Calculations on hexagonal Al<sub>3</sub>Cu<sub>2</sub>Y (space group P6/mmm) with r2SCAN yield a modulus of rigidity of 78.5 GPa, a Young's modulus of 190 GPa, a Poisson's ratio σ of 0.21, a volumetric mass density of 5.00 g cm⁻³, a hydrostatic bulk modulus of 108 GPa and a universal anisotropy index (5G_V/G<sub>R</sub> + K<sub>V</sub>/K<sub>R</sub> − 6) of 0.06. With r2SCAN, we obtain for orthorhombic Zr<sub>5</sub>Sc<sub>5</sub>Ge<sub>6</sub> (space group Amm2) (remark: metallic, and in good metals electrons carry most of the heat) a B/G of 1.40, a longitudinal sound velocity v<sub>L</sub> of 6.07 km/s, a v<sub>t</sub> of 3.67 km/s, a mean sound speed of 4.06 km/s, a Debye temperature θ<sub>D</sub> of 448 K and a minimum lattice thermal conductivity of 1.0 W/m·K. Calculations on holes in ScSb3Te6 (space group R-3m) with HSE06 with spin–orbit coupling yield a thermoelectric power at 900 K and a carrier density of 1e+18 cm⁻³ of 180 μV K⁻¹, a thermoelectric power at 900 K and a carrier density of 1e+19 cm⁻³ of 487 μV K⁻¹, a thermoelectric power at 900 K and a carrier density of 1e+20 cm⁻³ of 310 μV K⁻¹ and a thermoelectric power at 900 K and a carrier density of 1e+21 cm⁻³ of 124 μV K⁻¹. With r2SCAN, we obtain for orthorhombic La<sub>3</sub>B<sub>2</sub>N<sub>4</sub> (space group Immm) (without spin polarization) a volume per atom of 14.2 Å^3/atom. Calculations on an aluminum-on-germanium substitution (AlGe) in rhombohedral SnGe<sub>3</sub>Te<sub>4</sub> (space group R3m) (1 out of 12) with PBEsol yield an energy of substitution of -0.03 eV. Calculations on MgCdZnAs2 (space group I41/acd) with r2SCAN yield a modulus of rigidity of 25 GPa and a Young's modulus of 66 GPa. With r2SCAN, we obtain for orthorhombic CaScO<sub>4</sub>B (space group Pnma) an average QTAIM charge of Ca of 1.62 e, an average QTAIM charge of Sc of 2.11 e, an average QTAIM charge of B of 2.41 e and an average QTAIM charge of O of -1.54 e. With r2SCAN, we obtain for the (11-22) surface of hexagonal Tl<sub>3</sub>Dy<sub>5</sub> (space group P6<sub>3</sub>/mcm) a work function φ of 3.35 eV. Calculations on monoclinic Pd<sub>4</sub>Ca<sub>3</sub>Sr<sub>2</sub> (space group P2<sub>1</sub>/c) with r2SCAN yield a volume per atom of 25.9 Å^3/atom. Calculations on defect stannite zinc gallium selenide (space group I-42m) with r2SCAN (remark: without LO-TO splitting) yield a top zone-centre optical mode of 272 cm-1. In the lab, ZnGa2Se4 (alloy, I-42m) shows a highest zone-centre phonon of 265.3 cm⁻¹ (Raman). With r2SCAN, we obtain for orthorhombic Ir<sub>2</sub>RhY<sub>3</sub> (space group Cmmm) a volumetric mass density of 10.5 g cm⁻³ and a hydrostatic bulk modulus of 129 GPa. Calculations on cubic HfC(100)/orthorhombic BaZnF<sub>4</sub>(010) with r2SCAN+rVV10 yield a shortest interatomic distance across the interface of 2.21 Å and a potential step due to the interface dipole of 1.27 eV. Calculations on Li on Mg's site in Mg3BiN (space group Pm-3m) (in the growth that favours it most) with r2SCAN with HSE06 band edges yield a defect formation energy ΔH<sub>D</sub>,q (q = 0, E<sub>F</sub> = E<sub>V</sub>) of 1.17 eV and a defect formation energy ΔH<sub>D</sub>,q (q = -1, E<sub>F</sub> = E<sub>V</sub>) of 1.18 eV. Calculations on rhombohedral Sn<sub>2</sub>AlLiO<sub>6</sub> (space group R3) with PBEsol yield a lowest q = 0 optical phonon frequency ν<sub>opt</sub> (minus sign if imaginary) of 171.0 cm-1, a direction-averaged optical dielectric constant of 4.157, a direction-averaged n(0) of 2.039 and a Δn (n<sub>e</sub> − n<sub>o</sub>) of -0.011. Calculations on a tellurium-on-arsenic substitution (TeAs) (site 4 of 4) in monoclinic GaIn<sub>7</sub>As<sub>4</sub>Sb<sub>4</sub> (space group Pm) (1 out of 8) with optB86b-vdW (remark: doubtful: it includes the strain energy of another functional's geometry) yield an energy of substitution of -0.06 eV. With r2SCAN with HSE06 band edges, we obtain for an aluminum-on-magnesium substitution (AlMg) in post-perovskite magnesium metagermanate (space group Cmcm) (at the defect's most favorable μ limit) a formation energy ΔE<sub>f</sub> with the Fermi level at the center of the bandgap of 0.35 eV. Calculations on Ca3N2 (space group Ia-3) with r2SCAN yield a distance to the convex hull of 0.0 meV per atom, a cohesive energy (E<sub>coh</sub>) of 4.12 eV per atom and a volumetric mass density of 2.66 g cm⁻³. In the lab, it shows a density of 2.63 g/cm³ (given as specific gravity). With r2SCAN, we obtain for MnCo3Ga12 (space group Amm2) a modulus of rigidity of 68 GPa and a Young's modulus of 170 GPa. Calculations on cubic CrAg<sub>7</sub>O<sub>12</sub> (space group F-43m) with r2SCAN yield a volume per atom of 12.6 Å^3/atom. Calculations on cubic GaCo<sub>2</sub>Ru (space group Fm-3m) (lattice fixed to that of FeCo<sub>2</sub>Ga) with TPSS yield an average DOS within approximately ±0.2 eV of the Fermi level of 0.655 states/eV per atom, a mean carrier speed at the Fermi energy of 3.544 10⁵ m/s, a spin polarization near the Fermi level of -19.24 % and a largest on-site spin moment of 1.434 μB. With r2SCAN, we obtain for CaNi4Ga6 (space group P-6m2) an average QTAIM charge of Ca of 1.39 e, an average QTAIM charge of Ni of -0.57 e and an average QTAIM charge of Ga of 0.15 e. With r2SCAN, we obtain for monoclinic Mg<sub>2</sub>Li<sub>2</sub>TeO<sub>6</sub> (space group C2/m) a nearest-neighbour bond length d(Te–O) of 1.92 Å, a nearest-neighbour bond length d(Mg–O) of 2.05 Å and a nearest-neighbour bond length d(Li–O) of 2.14 Å. Calculations on monoclinic InZn<sub>2</sub>Ag<sub>8</sub> (space group C2/m) with r2SCAN yield a C46 of -0.1 GPa. With HSE06, we obtain for monoclinic IrZn<sub>2</sub>K<sub>3</sub>O<sub>6</sub> (space group C2/m) a max abs(m) in Ir atomic spheres of 0.96 μB and a max abs(m) in O atomic spheres of 0.12 μB. With r2SCAN, we obtain for SrInSiH (space group P3m1) a computed E<sub>g</sub> of 0.78 eV. With r2SCAN+rVV10, we obtain for amorphous Ge48Se38Te14 (remark: a learned potential made the glass) an isochoric specific heat capacity from harmonic phonons at 100 K of 0.219 J/(g K), an isochoric specific heat capacity from harmonic phonons at 150 K of 0.256 J/(g K), an isochoric specific heat capacity from harmonic phonons at 200 K of 0.274 J/(g K), an isochoric specific heat capacity from harmonic phonons at 250 K of 0.283 J/(g K), an isochoric specific heat capacity from harmonic phonons at 300 K of 0.288 J/(g K) and an isochoric specific heat capacity from harmonic phonons at 400 K of 0.294 J/(g K). With r2SCAN, we obtain for orthorhombic PtSc<sub>3</sub>C (space group Imma) a C11 of 185 GPa, a C12 of 78.6 GPa, a C13 of 91.6 GPa, a C22 of 194 GPa, a C23 of 76.2 GPa and a C33 of 218 GPa. Calculations on rhombohedral Ga<sub>6</sub>Au<sub>12</sub>Ba (space group R-3m) with r2SCAN yield a nearest-neighbour bond length d(Au–Ga) of 2.59 Å and a nearest-neighbour bond length d(Ba–Au) of 3.38 Å. Calculations on PbMgSnS3 (space group Imm2) with r2SCAN yield a harmonic mean of the directional hole effective masses of 0.324 mₑ. With r2SCAN+rVV10, we obtain for monoclinic La<sub>3</sub>Ge<sub>3</sub>Br<sub>2</sub> (space group C2/m) a C<sub>abs</sub>/V of a small sphere in water (400–700 nm) of 11 μm²/μm³ and a C<sub>abs</sub>/V of a small sphere in water (700–1350 nm) of 6.5 μm²/μm³. Calculations on tetragonal BaNa<sub>2</sub>GeTe<sub>4</sub> (space group I-42m) with HSE06, of the electrons alone, at long wavelengths yield a double refraction of 0.029 and an optical refractive index of 2.552. Calculations on tetragonal Ir<sub>4</sub>TiMg<sub>3</sub> (space group P4/mmm) with r2SCAN yield a product of resistivity and electron mean free path along the least favourable axis of 11.1 ×10⁻¹⁶ Ω m².